According to r2SCAN, NbWPd6 (Pmm2) has a formation energy per atom of -0.23 eV atom⁻¹.

According to r2SCAN, ScPdGe (P-62m) has an unscreened intraband plasma energy of 3.71 eV, a lowest principal unscreened plasma frequency of 3.08 eV, a lowest bulk plasmon energy of 16.03 eV, a solar energy absorption of an opaque layer of 50 %, a fraction of daylight transmitted by a 10-nm-thick film of 30 % and a hyperbolic window width of 0.00 eV.

According to HSEsol, IrIn4 (Fmmm) has a DOS near EF (about ±0.4 eV) of 0.494 states/eV per atom.

According to r2SCAN, caesium thiocyanate (Pnma) has a longitudinal sound speed cl of 2.60 km s⁻¹, a S-wave velocity VS of 1.30 km s⁻¹ and a θ_Debye of 141 K. As measured, it has a Debye temperature of 132 K (from elastic constants, from room-temperature ultrasonic elastic constants).

At the r2SCAN level, Ni3Zn2Ga2 (R-3m) shows a 3d-projected electron count per Ni site in the occupied bands of 9.0, an EF-referenced center of mass of the occupied Ni 3d partial DOS of -2.01 eV, a 3d-projected electron count per Zn site in the occupied bands of 10, an EF-referenced center of mass of the occupied Zn 3d partial DOS of -7.27 eV, a 4s-projected electron count per Ga site in the occupied bands of 1.3 and an EF-referenced center of mass of the occupied Ga 4s partial DOS of -7.21 eV.

According to PBEsol, Y2RuNiZn (Imm2) (-2% biaxial strain in the (001) plane) has a cell volume per atom of 18.2 Å^3/atom.

At the r2SCAN level, La2TiRh4Si3 (P-4m2) shows a B0 of 146 GPa.

At the r2SCAN+rVV10 level, LiAl5Se8 (P-42m) shows a cell volume per atom of 24.1 Å^3/atom.

At the r2SCAN, against HSE06's band edges level, F in an interstitial position in Ca2ZrO4 (Pbam) shows a donor ionization energy ΔED from the conduction band edge of 4.16 eV, an acceptor CTL w.r.t. VBM of 1.30 eV and a distance of the deepest charge transition level from the closer band edge of 1.30 eV.

At the SevenNet-0 (machine-learned potential) level, In6P4SbAs (Cm) (+1.5% biaxial strain in the (010) plane) shows a lowest zone-center optical phonon frequency (negative if imaginary) of 41.37 cm⁻¹.

At the r2SCAN level, BaZn2Ti2O7 (Imm2) (remark: signs depend on the cell's orientation) shows a piezoelectric coefficient d15 of 17.3 pC/N, a piezoelectric coefficient d24 of 12.8 pC/N, a piezoelectric coefficient d31 of 1.4 pC/N, a piezoelectric coefficient d32 of -23.3 pC/N and a piezoelectric coefficient d33 of 40.7 pC/N.

At the r2SCAN+rVV10 shifted to the HSE06 gap level, La2AgScTe5 (Cmc21) shows a calculated blueshift of the absorption onset from the bandgap of 0.47 eV, a direct optical absorption onset E_onset at 10 μm⁻¹ of 1.62 eV, an absorption coefficient at 589 nm from direct transitions of 15 per μm and an ideal solar cell efficiency for a 0.5 μm thick absorber with direct absorption only of 16.3 %.

At the r2SCAN+rVV10 level, RhGe2Te2Se2 (C2/m) shows an exfoliation energy per unit area of 30.0 meV Å⁻², an exfoliation energy of 93 meV per atom, a Fermi-level DOS of the isolated layer of 0.55 per eV per atom, a work function W of the 2D sheet of 5.65 eV and a layer height h from lowest to highest nucleus of 6.43 Å.

According to GW (G0W0@r2SCAN), Ag2ZnSiS4 (Pmn21) has a calculated direct band gap of 2.74 eV, a quasiparticle weight at the valence band maximum of 0.77, a QP renormalization factor Z_CBM of 0.81, a calculated band-gap energy (incl. SOC) of 2.74 eV and a calculated smallest direct gap including spin–orbit coupling (SOC) of 2.74 eV. Measurements on Ag2ZnSiS4 (Pc) find an optical gap of 3.28 eV (at an unstated temperature, by diffuse reflectance spectroscopy). Measurements on Ag2ZnSiS4 (Pc) find an optical gap of 3.28 eV.

At the r2SCAN+rVV10 level, HfS2I2 (C2/m) shows an absolute value of eQV_zz/h at the iodine nucleus of 449 MHz and an I NQR frequency ν_NQR (highest line) of 123 MHz.

According to r2SCAN+SOC, holes in Sr2MgWO6 (Fm-3m) has a maximum PF/τ at 300 K of 32 ×10¹⁰ W/(m K² s), a maximum PF/τ at 600 K of 64 ×10¹⁰ W/(m K² s) and a maximum PF/τ at 900 K of 81 ×10¹⁰ W/(m K² s).

At the r2SCAN level, Ta2CrB2 (P4/mbm) shows an unscreened intraband plasma energy of 2.52 eV, a lowest principal unscreened plasma frequency of 2.41 eV, a lowest bulk plasmon energy of 23.59 eV, a solar energy absorption of an opaque layer of 43 %, a fraction of daylight transmitted by a 10-nm-thick film of 20 % and a hyperbolic window width of 0.00 eV.

At the r2SCAN level, Zr6NiIr5 (Immm) shows a shortest Zr–Ir bond length of 2.77 Å and a shortest Zr–Ni bond length of 2.79 Å.

At the r2SCAN+rVV10 level, C18H14Cl2PdS2 (P-1) shows a ΔE_hull of 158 meV per atom, an E_coh per atom of 5.03 eV atom⁻¹ and a ρ of 1.83 g/cm3.

At the HSE06 level, Cu2CoSiO5 (C2/m) shows a calculated Eg of 3.41 eV.

At the r2SCAN level, V2RhIr9 (P4/mmm) shows a reflectance (λ = 450 nm) of 72 %, a reflectance (λ = 550 nm) of 69 %, a reflectance (λ = 633 nm) of 70 % and a reflectance (λ = 650 nm) of 71 %.

At the r2SCAN level, Ba2Pd2Al (Fdd2) shows a ρλ along the worst axis of 43.1 ×10⁻¹⁶ Ω m².

According to r2SCAN, CdSiN2 (Pna21) has a frequency of the highest phonon mode of 1018 cm⁻¹, a maximum ωLO(Γ) of 1018 cm⁻¹, an average phonon wavenumber of 464 cm⁻¹, a Debye temperature ΘD based on the mean phonon frequency ⟨ω⟩ of 890 K, a max. phononic bandgap width of 115 cm⁻¹ and a vibrational energy at 0 K of 86.3 meV per atom.

At the PBEsol+SOC level, WNiP (P-62m) shows an energy of the highest-frequency phonon mode of 53 meV.

According to r2SCAN+rVV10, a film of tetragonal Mo2B(001) on cubic Si(110), fit 2 has a smallest cross-interface atomic separation of 2.38 Å and an interface dipole potential of -0.218 eV.

At the MVS level, Sc5Pt4Sn (P4/mmm) (+2.4% uniaxial strain along [100], other dimensions held) shows a DOS near EF (about ±0.2 eV) of 0.593 states/eV per atom.

According to PBEsol, FeAlSi2 (Cmcm) (+1.5% uniaxial strain along [001]) has a cell volume per atom of 13.0 Å^3/atom.

At the r2SCAN level, Ti3RhP2 (P-4m2) shows a Vzz(Rh) of 5.02 ×10²¹ V/m², an electric field gradient asymmetry η at the rhodium nucleus of 0.00, a Vzz(P) of -1.58 ×10²¹ V/m² and an electric field gradient asymmetry η at the phosphorus nucleus of 0.32.

At the r2SCAN+U level, LaMnO4 (I41/amd) shows a mean local plus induced spin moment per Mn atom of 2 Bohr magnetons.

According to r2SCAN, InGa2N3 (Cc) has a largest ωLO among the polar modes of 699 cm⁻¹.

According to r2SCAN, HfPdSi (P-62m) has a formation energy per atom of -0.93 eV atom⁻¹.

At the r2SCAN+rVV10 level, KTl2GaI4 (P2/m) shows a calculated Eg of 2.19 eV.